First-principles data

Calculations on TaPt3 in Pmmn with r²SCAN yield a distance to the convex hull of 0.0 meV/atom, a cohesive energy of 7.01 eV/atom, a DOS(E_F) of 0.50 per eV per atom, an unrenormalized Sommerfeld coefficient γ_0 of 4.68 mJ/(mol K²), a density of 20.4 g/cm3 and a DFT+SOC formation energy of -0.746 eV/atom.
Calculations on BaIrCuAl5 in Imm2 with r²SCAN yield a distance to the convex hull of 15 meV/atom, a cohesive energy of 4.41 eV/atom, a DOS(E_F) of 0.28 per eV per atom, an unrenormalized Sommerfeld coefficient γ_0 of 5.20 mJ/(mol K²), a density of 5.68 g/cm3 and a DFT+SOC formation energy of -0.527 eV/atom.
With r2SCAN+rVV10, we obtain for amorphous Ti76Zn17Ta7 oxide (remark: a learned potential made the glass) a vibrational entropy S_vib at 300 K of 2.18 k_B per atom and a phonon zero-point energy of 72.5 meV/atom.
Calculations on Pd9PtBi2 in P4/mmm with r²SCAN yield a distance to the convex hull of 22 meV/atom, a cohesive energy of 4.09 eV/atom, a DOS(E_F) of 0.63 per eV per atom, an unrenormalized Sommerfeld coefficient γ_0 of 17.9 mJ/(mol K²), a density of 13.22 g/cm3 and a DFT+SOC formation energy of -0.127 eV/atom.
With r²SCAN, we obtain for Au4SnSb3 in Pm-3m a distance to the convex hull of 25 meV/atom, a cohesive energy of 3.11 eV/atom, a DOS(E_F) of 0.42 per eV per atom, an unrenormalized Sommerfeld coefficient γ_0 of 7.92 mJ/(mol K²), a density of 11.41 g/cm3 and a DFT+SOC formation energy of -0.039 eV/atom.
With r2SCAN+U, we obtain for SrMoF7 in P2_1 a constant-volume heat capacity (Cv, 50 K) of 45.0 J/(mol K), a constant-volume heat capacity (Cv, 100 K) of 93.6 J/(mol K), a constant-volume heat capacity (Cv, 200 K) of 155.7 J/(mol K), a constant-volume heat capacity (Cv, 298 K) of 185.4 J/(mol K), a constant-volume heat capacity (Cv, 600 K) of 213.3 J/(mol K) and a constant-volume heat capacity (Cv, 1000 K) of 220.5 J/(mol K).
In the lab, CuGaSe2 (I-42d) shows a linear thermal expansion coefficient of 5.2 10⁻⁶/K (along c, 295 K). Calculations on CuAu-type copper gallium diselenide (CuGaSe2) with PET-OMAD-S (machine-learned potential) yield a lowest optical phonon frequency at Γ (imaginary shown as negative) of 65.87 cm-1, a mean coefficient of linear thermal expansion at T = 300 K of 7.525 ppm/K, a thermodynamic Grüneisen parameter γ_th at 300 K of 0.829, a Cp (300 K) of 95.16 J/(mol K) and an entropy at 298.15 K of 146.88 J/(mol K).
With r2SCAN+rVV10, we obtain for AgInSeS in I212121 a constant-volume heat capacity (Cv, 50 K) of 42.0 J/(mol K), a constant-volume heat capacity (Cv, 100 K) of 68.0 J/(mol K), a constant-volume heat capacity (Cv, 200 K) of 88.4 J/(mol K), a constant-volume heat capacity (Cv, 298 K) of 94.0 J/(mol K), a constant-volume heat capacity (Cv, 600 K) of 98.4 J/(mol K) and a constant-volume heat capacity (Cv, 1000 K) of 99.2 J/(mol K).
Calculations on CaSr3S4 in P4/mmm with r²SCAN yield an entropy at 298.15 K of 260.64 J/(mol K).
Calculations on Mg8RuCu2 in Immm with r²SCAN yield a distance to the convex hull of 71 meV/atom, a cohesive energy of 2.54 eV/atom, a DOS(E_F) of 0.35 per eV per atom, an unrenormalized Sommerfeld coefficient γ_0 of 9.1 mJ/(mol K²) and a density of 3.54 g/cm3.
Calculations on Sc7Rh3 in P63mc with r²SCAN yield a distance to the convex hull of 34 meV/atom, a cohesive energy of 5.09 eV/atom, a DOS(E_F) of 0.63 per eV per atom, an unrenormalized Sommerfeld coefficient γ_0 of 14.8 mJ/(mol K²) and a density of 4.99 g/cm3.
Calculations on La5RuGe2 in Pbam with r²SCAN yield a distance to the convex hull of 11 meV/atom, a cohesive energy of 4.93 eV/atom, a DOS(E_F) of 0.83 per eV per atom, an unrenormalized Sommerfeld coefficient γ_0 of 15.68 mJ/(mol K²) and a density of 6.76 g/cm3.